First-principles data

compound & space group & system & experiment & theory & remark & result \\
\hline
SnAs$_{4}$Se$_{7}$ & No. 164 & - & - & HSE06 with spin–orbit coupling & - & Seebeck coefficient at zero doping and 300 K with 1/τ(E) ∝ DOS(E) -684 μV/K; Seebeck coefficient at zero doping and 600 K with 1/τ(E) ∝ DOS(E) -345 μV/K; Seebeck coefficient at zero doping and 900 K with 1/τ(E) ∝ DOS(E) -225 μV/K \\
CsPtSn$_{2}$ & No. 63 & - & - & r²SCAN & - & ω$_{p}$ 3.30 eV; RMS Fermi velocity 5.59 ×10⁵ m/s; product of resistivity and mean free path 27.2 ×10⁻¹⁶ Ω m²; ω$_{p}$,min 1.56 eV; ω$_{p}$,max 4.07 eV; ρ$_{0λ}$ along the best axis 17.0 ×10⁻¹⁶ Ω m² \\
Ca$_{3}$Ag$_{4}$Au$_{4}$ & No. 71 & - & - & r²SCAN & - & CIE L* 86; a* value 0.00; CIE b* 6; CIELAB chroma 6 \\
Ba$_{2}$LuAg$_{5}$S$_{6}$ & No. 12 & - & - & r²SCAN & - & energy above the ground-state hull 0.0 meV per atom; atomisation energy per atom 4.11 eV per atom; crystal density 6.09 g/cm^3 \\
In$_{2}$Sn$_{3}$S$_{7}$ & No. 11 & - & - & r2SCAN+rVV10 & - & shear modulus of elasticity 26 GPa; E-modulus 65 GPa \\
wurtzite-stannite Ag$_{2}$GeS$_{4}$Zn & - & - & - & r²SCAN & - & mean on-site interatomic force constant (IFC) for Ag 48 N/m; mean on-site interatomic force constant (IFC) for Zn 98 N/m; mean on-site interatomic force constant (IFC) for Ge 244 N/m; mean on-site interatomic force constant (IFC) for S 143 N/m \\
Te (tellurium) & No. 152 & +1% [0001] uniaxial strain & unstrained Te (hexagonal, P3121): band gap = 0.34 eV & WC & - & calculated minimum direct energy gap 0.395 eV \\
Y$_{9}$Al$_{3}$N$_{2}$ & No. 164 & - & - & r²SCAN & - & principal EFG component V$_{zz}$ at the N site 0.02 ×10²¹ V/m² \\
LiBaZr$_{2}$F$_{11}$ & No. 87 & - & - & HSE & - & electronic part of the relative permittivity (ε$_{el}$) 2.42; refractive index n 1.56; n$_{max}$ − n$_{min}$ 0.016; optical reflectivity at photon energies below E$_{g}$ 0.047; clamped-ion polarisability 14.4 Å³ per formula unit \\
RhF$_{3}$ (rhodium(III) fluoride) & No. 167 & - & volume = 11.64 Å³/atom (diffraction) & GGA-PBEsol & - & volume 11.7 Å^3/atom \\
KLiMnCl6 & P312 & (11-20) surface, 6.2 Å film & - & HSE & - & valence band maximum below the vacuum level 8.29 eV \\
Sc$_{2}$Ti$_{3}$Co$_{2}$ & No. 12 & - & - & r²SCAN & - & maximum spin moment within an atomic sphere 0.79 μB \\
PBr$_{7}$ (tetrabromophosphonium tribromide) & No. 62 & - & - & r2SCAN+rVV10 & - & energy above the ground-state hull 0.0 meV per atom; atomisation energy per atom 2.01 eV per atom; crystal density 3.82 g/cm^3 \\
fcc Au(100) deposited on orthorhombic Zn$_{2}$SnO$_{4}$(010) [spinel (110)] & - & - & - & r2SCAN+rVV10 & - & shortest nearest-neighbour distance across the interface 2.17 Å; interfacial dipole energy -0.0212 eV \\
Mn$_{2}$O$_{3}$Br & No. 62 & - & - & r2SCAN+U shifted to the HSE06 gap & - & refractive index along the a axis at 589 nm 2.90; index of refraction for b-polarized light (589 nm) 2.69; c-axis refractive index at 589 nm 2.94 \\
TlNdS$_{2}$ & No. 166 & - & - & r2SCAN+rVV10 & - & single-axis rms displacement u$_{rms}$ (Tl, 0 K) 0.045 Å; single-axis rms displacement u$_{rms}$ (Nd, 0 K) 0.037 Å; single-axis rms displacement u$_{rms}$ (S, 0 K) 0.054 Å \\
BaMgPt2In & I-4m2 & - & - & r²SCAN & - & Mg quadrupolar coupling constant C$_{Q}$ (absolute value) 2.39 MHz; highest-frequency Mg NQR line 0.717 MHz; principal EFG component V$_{zz}$ at the In site 1.09 ×10²¹ V/m²; asymmetry parameter of the electric field gradient at In 0.00; In quadrupolar coupling constant C$_{Q}$ (absolute value) 20.4 MHz; highest-frequency In NQR line 3.40 MHz \\
phosphorene monolayer in contact with Ir(111) & - & - & - & r2SCAN+rVV10 & the sheet didn't stay whole & work per unit area to rigidly separate the interface 3.506 J m-2; height of the monolayer above the substrate surface 2.017 Å; contact work function 5.607 eV; shift of the vacuum level caused by the 2D overlayer -1.265 eV \\
Bi$_{2}$GeSe$_{4}$ & No. 8 & - & - & r2SCAN+D4 & - & E$_{form}$ -0.35 eV per atom \\
(01$\bar{1}$)-oriented Nb$_{2}$Se$_{9}$ surface & No. 2 & terminated by 3 Se, with 2 Se beneath, from the bulk band edges & - & r2SCAN+rVV10 & - & valence band maximum below the vacuum level 5.01 eV \\
cubic ZnAl$_{2}$O$_{4}$(111) deposited on monoclinic NiPS$_{3}$(001) & - & - & - & r2SCAN+rVV10 & - & shortest nearest-neighbour distance across the interface 2.31 Å \\
Mg3CdPo4 & P-43m & - & - & r2SCAN+rVV10 & - & E$_{form}$ -0.62 eV per atom \\
Hf3Nb2Ge3 & P63/mcm & - & - & r²SCAN & - & average QTAIM charge of Hf 1.24 e; average QTAIM charge of Nb 0.63 e; average QTAIM charge of Ge -1.67 e \\
Cu2MgO4 & I41/a & - & - & r²SCAN & - & energy above the ground-state hull 12 meV per atom; atomisation energy per atom 4.27 eV per atom; crystal density 5.33 g/cm^3 \\
RbSrVF$_{6}$ & No. 74 & - & - & r2SCAN+U & - & principal EFG component V$_{zz}$ at the Rb site 3.81 ×10²¹ V/m²; asymmetry parameter of the electric field gradient at Rb 0.32; Rb quadrupolar coupling constant C$_{Q}$ (absolute value) 12.3 MHz; highest-frequency Rb NQR line 6.24 MHz; principal EFG component V$_{zz}$ at the Sr site -7.72 ×10²¹ V/m²; asymmetry parameter of the electric field gradient at Sr 0.82 \\
Ca$_{3}$Al$_{2}$N$_{4}$ & No. 52 & - & - & r²SCAN & - & E$_{form}$ -1.33 eV per atom \\
Cs$_{2}$BrClF$_{8}$ & No. 71 & - & - & r²SCAN & - & principal EFG component V$_{zz}$ at the Cs site -4.09 ×10²¹ V/m²; asymmetry parameter of the electric field gradient at Cs 0.69; Cs quadrupolar coupling constant C$_{Q}$ (absolute value) 0.339 MHz; highest-frequency Cs NQR line 0.069 MHz; principal EFG component V$_{zz}$ at the Br site -156 ×10²¹ V/m²; asymmetry parameter of the electric field gradient at Br 0.01 \\
PbBi2Po2S2 & R-3m & - & - & r2SCAN+rVV10 & without LO-TO splitting & highest-frequency Γ mode without LO–TO splitting 229 cm-1 \\
MgAg4Zn4 & I4/mmm & - & - & r²SCAN & - & bulk modulus B$_{0}$ 94 GPa \\
CaAu2Si2 & I4/mmm & - & - & GGA-PBEsol & - & E$_{form}$ -0.54 eV per atom \\
LaNiPdAs$_{2}$ & No. 119 & +0.5% biaxial strain parallel to (110) & - & r²SCAN & - & lowest zone-center optical phonon frequency (negative if imaginary) -33.15 cm-1 \\
InAl$_{5}$As$_{4}$P$_{2}$ & No. 156 & under an applied pressure of 2 GPa & - & GLLB-SC & - & calculated band gap 2.57 eV \\